Calculated properties

Ga4Ni6Ca [P-6m2] was studied in r²SCAN, where its spectral width of the indefinite-permittivity range equals 0.00 eV and its avg. Im ε_inter for λ from 800 to 2500 nm equals 43.
InCuIrTa [F-43m] was studied in optPBE-vdW (remark: doubtful: the gap is so narrow that the bands may be inverted), where its harmonic average of the effective mass of holes over crystal directions equals 0.754 m_0.
Within r²SCAN, the (10-1) facet of CsMoO11N3 [C2] (top layer 2 O, then O (out of ON), ON, N (out of ON) and O) is found to have a position of filled surface states above the valence band edge of 0.17 eV and an isotropic surface stress f (tensile positive) of 0.2 N/m.
Within a dielectric-dependent hybrid + spin-orbit coupling, β-Ga2O3/β-Al1.5In0.5O3 on β-Al0.25Ga1.75O3(001) is found to have a barrier height for electrons going from β-Ga2O3 to β-Al1.5In0.5O3 of 0.791 eV, a calculated bandgap of β-Ga2O3 of 5.10 eV and a calculated bandgap of β-Al1.5In0.5O3 of 6.13 eV.
C5H5NO2 [P212121] was studied in r²SCAN+rVV10 shifted to the HSE06 gap, where its long-wavelength index of refraction equals 1.74, its ε_inf equals 3.04, its refractive index at 589 nm equals 1.79, its Δn (long-wavelength limit) equals 0.243, its optical birefringence at 589 nm equals 0.273 and its Abbe coefficient equals 22.
Within r²SCAN+rVV10, AlGeTe3 [Cmc21] is found to have a mean Al Bader volume of 8.8 Å3, a mean Ge Bader volume of 18.5 Å3 and a mean Te Bader volume of 41.0 Å3.
Within r²SCAN with HSE06 band edges, an O vacancy (VO) in B-Ta2O5 [C2/c] (8f site, fractional coordinates 0.11, 0.45, 0.97) (remark: further charges may be stable) is found to have a full width at half maximum of the emission band at 300 K for hole capture at charge +1 of 0.67 eV.
Within r²SCAN+rVV10, BeScPS [P3m1] is found to have a shear modulus of 65 GPa and an E of 159 GPa.
AlGaZnSe4 [I-4] was studied in HSE06@PBE, where its calculated energy band gap equals 2.87 eV.
Within r²SCAN+rVV10, C12H18N2O4 [P21] is found to have a hull distance of 225 meV/atom, a crystal binding energy relative to isolated atoms of 4.57 eV/atom and a density of 1.44 g/cm³.
ScNaFr2Cl6 [Fm-3m] was studied in r²SCAN + spin-orbit coupling, where its bandgap (r2SCAN, SOC included) equals 4.38 eV.
C40 VSi2 [P6222] was studied in RPA@r²SCAN, where its E_f equals -0.40 eV/atom. Measurements on it find a formation enthalpy of -112.4 kJ/mol (powder, high-temperature calorimetry).